| crystal | symmetry | case | functional | remark | result | experimental value |
|---|---|---|---|---|---|---|
| KTlCl4 | I41/a | - | r²SCAN+rVV10 | without LO-TO splitting | ω_max(Γ) 285 1/cm | - |
| CuInSeS | Cc, no. 9 | conduction electrons | HSE06+SOC | - | thermopower at 900 K for a doping level of 1e+18 cm⁻³ -375 uV/K; thermopower at 900 K for a doping level of 1e+19 cm⁻³ -192 uV/K; thermopower at 900 K for a doping level of 1e+20 cm⁻³ -70 uV/K | - |
| cadmium silicon phosphide | I-42d, no. 122 | biaxially strained by -0.5% in the (001) plane | r2SCAN | - | softest optical mode frequency at q = 0 (negative if unstable) 69.54 1/cm; lattice thermal conductivity at 300 K, averaged over x, y and z 13.82 W/m-K; basal-plane (⊥ c) lattice thermal conductivity at T = 300 K 14.10 W/m-K; lattice thermal conductivity κ_L along c at 300 K 13.26 W/m-K; average κ_L at 300 K (isotopically pure) 14.26 W/m-K | unstrained CdSiP2 (I-42d): thermal conductivity 13.6 W/(m K) (295 K); unstrained CdSiP2 (chalcopyrite, I-42d): thermal conductivity 13.6 W/(m K) (single crystal) |
| YPd3Pt2 | R-3m, no. 166 | - | r2SCAN | - | mean Bader charge on yttrium atoms 1.75 e; mean Bader charge on palladium atoms -0.37 e; mean Bader charge on platinum atoms -0.32 e | - |
| potassium hexafluorotitanate | Fm-3m, no. 225 | - | r2SCAN | - | calculated electronic band gap 5.6 eV | - |
| AgIn3P2Te2 | P-4m2, no. 115 | N substitutional on Te, at the chemical potential limit most favorable to the defect | r²SCAN+rVV10 with HSE06 band edges | further charges may be stable | defect formation energy at mid-gap 2.90 eV | - |
| SrZn | P6_3/mmc, no. 194 | - | r²SCAN+rVV10 | - | unscreened intraband plasma energy 3.44 eV; smallest principal value of unscreened ħω_p 3.20 eV; lowest volume plasmon energy E_p 4.75 eV; above-plasmon transparency window width 0.00 eV; plasmonic quality factor −ε_1/ε_2 at 633 nm 1.4; solar absorptance α_s (opaque) 31 % | - |
| Cu2MgSiS3Te | Cm, no. 8 | - | PET-OMat-S (machine-learned potential) | - | softest optical mode frequency at q = 0 (negative if unstable) 62.95 1/cm | - |
| ordered Cd0.5Zn0.5S | I-42d, no. 122 | - | a fit to the RPA's screening (on r²SCAN's bands) | - | inverse screening length 1.26 Å⁻¹ | - |
| LaZnInS3 | Pnma, no. 62 | - | r2SCAN | - | volume per atom 24 A^3/atom | - |
| ordered Mg0.5Zn0.5Au | Fm-3m, no. 225 | - | r2SCAN | - | ε_1 at 633 nm -15; imaginary dielectric function ε_2(633 nm) 22 | - |
| ordered In0.5Al0.5N | Pna2_1, no. 33 | N-on-Al antisite defect, reservoirs: phases into which the host would decompose | r²SCAN with HSE06 band edges | - | formation energy in the +2 charge state with the Fermi level at the valence band maximum 3.85 eV; formation energy in the +1 charge state with the Fermi level at the valence band maximum 4.80 eV; formation energy in the 0 charge state with the Fermi level at the valence band maximum 7.36 eV | - |
| SrCuSbOSe2 | P2_1/m, no. 11 | La substitutional on Sr | r²SCAN with HSE06 band edges | - | transition level (+1/-1) above E_v 1.51 eV; transition level (+1/-1) below E_c 0.35 eV | - |
| amorphous Si52N38O10 at 2.454 g/cm³ | - | - | r²SCAN+rVV10 | a learned potential made the glass | average Born dynamical charge of nitrogen -2.71 e; average Born dynamical charge of oxygen -2.17 e; average Born dynamical charge of silicon 2.41 e | - |
| Sc4CSeS2 | P2/m, no. 10 | - | r2SCAN | - | modulus of rigidity (G) 76.5 GPa; Young's modulus (Y) 186 GPa; Poisson's ratio σ 0.22; mass density 4.04 g/cm³; bulk modulus under hydrostatic loading 109 GPa; universal elastic anisotropy (A_U) 0.16 | - |
| ScMnCoGe2 | I-4m2, no. 119 | - | r²SCAN+SOC | - | spin magnetization μ₀M 0.60 T | - |